[r2SCAN+rVV10] nickel osmium antimonide (NiOsSb₄) [C2/m], (110) surface, another termination, nonmagnetic calculation: E_vac − E_F = 4.78 eV
[r²SCAN] intermetallic Sr₂Ca₃Pd₄ [P2₁/c]: ħω_p = 2.52 eV, RMS Fermi velocity = 4.10 ×10⁵ m/s, resistivity–mean free path product (ρλ) = 33.7 ×10⁻¹⁶ Ω m², lowest free-carrier plasma energy = 2.40 eV, maximum plasma frequency = 2.57 eV, resistivity × MFP along the best axis = 31.4 ×10⁻¹⁶ Ω m²
[r²SCAN] manganese germanide (Mn₅Ge) [Cmmm]: ε″ (interband, 3 eV) = 14, ε″ (interband, 5 eV) = 10
[r2SCAN+rVV10] TaB₂(0001) (P6/mmm)/Ca₂Ga₂O₅(110) (Ima2): d_min (film–substrate) = 1.83 Å, dipole potential step across the interface = 1.60 eV
[r²SCAN] lutetium vanadium oxide (LuVO₄) [Cmcm]: V NQCC (absolute value) = 1.66 MHz, highest NQR transition frequency for V = 0.355 MHz
[PET-OMAD-S+D3(BJ) (machine-learned potential)] Ga3AlPAs3 [Amm2], -0.75% biaxial strain in the (001) plane: minimum optical phonon frequency ω_min at the Γ point (imaginary modes negative) = 49.93 cm-1
[r2SCAN+rVV10] ordered Cs₀.₆Na₀.₄Cl [Immm]: energy above hull (E_hull) = 24 meV atom⁻¹, atomisation energy per atom = 3.36 eV atom⁻¹, ρ = 3.36 g/cm³
[r²SCAN] Y6Zn23 [Fm-3m]: principal component of the electric field gradient at the yttrium site = 7.57 ×10²¹ V/m², electric field gradient asymmetry η at the yttrium nucleus = 0.00
[r²SCAN] lanthanum chromium sulfide (LaCrS₃) [Pnma], 600 K: phonon frequency at 50% of cumulative κ_lat (grain size 100 nm) = 76 cm-1, phonon frequency at 90% of cumulative κ_lat (grain size 100 nm) = 188 cm-1
[PBEsol] SrRu2O6 [P-31m], +1.6% biaxial strain in the (10-10) plane, other dimensions held: calculated band gap E_g = 0.00 eV; vs expt.: unstrained SrRu2O6 (P-31m): band gap 0.4 eV (single crystal, 10 K, Ru L3 RIXS)
[r²SCAN] lanthanum nickel silicide (LaNi₄Si) [Cmmm], (110) surface, non-spin-polarized: surface energy σ = 1.65 J m⁻²
[DD-RSH-CAM] BiSe2 [C2/m], As on Se's site, site 4i at 0.39 0 0.93: (-/3+) transition level above the valence band = 0.54 eV, (-/3+) transition level below the conduction band = 0.52 eV
[HSE06] BiCoO(AsO₄) [P-1], (010) surface, a half layer of O termination above Co, from the bulk band edges: surface electron affinity (EA) = 3.19 eV
[r²SCAN] KLiTlFeF₆ [F-43m]: calculated lowest direct bandgap = 2.02 eV
[r²SCAN] CaScIn4O8 [R3m] (remark: metallic, and in good metals electrons carry most of the heat): K/G = 3.32, longitudinal sound velocity v_L = 5.87 km s⁻¹, transverse speed of sound = 2.72 km s⁻¹, average speed of sound = 3.06 km s⁻¹, Θ_D = 378 K, amorphous limit of the lattice thermal conductivity = 1.1 W/m·K
[HSE06] InHfF5 [Immm]: calculated band gap E_g = 5.13 eV